* Ni2SiO4 in Fd-3m, +1.6% biaxial strain in the (110) plane, other dimensions held: PBEsol highest spin magnetic moment among all atomic sites 1.583 μ_B, E_strain 7.111 meV/atom, mean in-plane stress (negative in compression) 7.456 GPa [experimental value: unstrained Ni2SiO4 (Pnma): ordered moment = 2.03 μB (for Ni, 2 K, neutron powder diffraction)]
* R-MnO2: r2SCAN+U largest altermagnetic band splitting 0.24 eV, average altermagnetic (AM) splitting of opposite-spin bands 0.030 eV, altermagnetic (AM) stabilisation energy ΔE = min(E_non-AM) − min(E_AM) 3.5 meV per magnetic atom
* triclinic Li2HgGa2Cl6 in #2: r2SCAN+rVV10 hull distance 109 meV/atom, cohesive energy E_c 3.00 eV atom⁻¹, ρ 3.11 g/cm3, E_form (SOC) -1.366 eV atom⁻¹
* trigonal CaMn(PO4)2 in #147: r2SCAN+U Curie-Weiss temperature θ_CW 7.1 K
* CrW3(PO4)6 in P1: r2SCAN+U hole effective mass m_h* at 25° from the b* axis 10 m₀, hole mass 13° off the a-axis 24 m₀, effective mass of holes at 15° to the ab-plane normal 33 m₀
* CdCN2(01-12)/Ag4SiO4(111) heterojunction: r2SCAN+rVV10 with HSE06 band edges E_v(CdCN2) - E_v(Ag4SiO4) 0.568 eV, E_c(CdCN2) - E_c(Ag4SiO4) 2.37 eV
* orthorhombic Mn2Rh2S5 in #29: r2SCAN+rVV10 ρ 4.98 g/cm3, formation energy with respect to competing phases 30 meV/atom, cohesive energy E_c 4.59 eV atom⁻¹
* Ag2CdSiTe4 in I-42m, Sr on Ag's site, in the growth that favours it most: r2SCAN+rVV10 with HSE06 band edges formation energy with the Fermi level at midgap 1.79 eV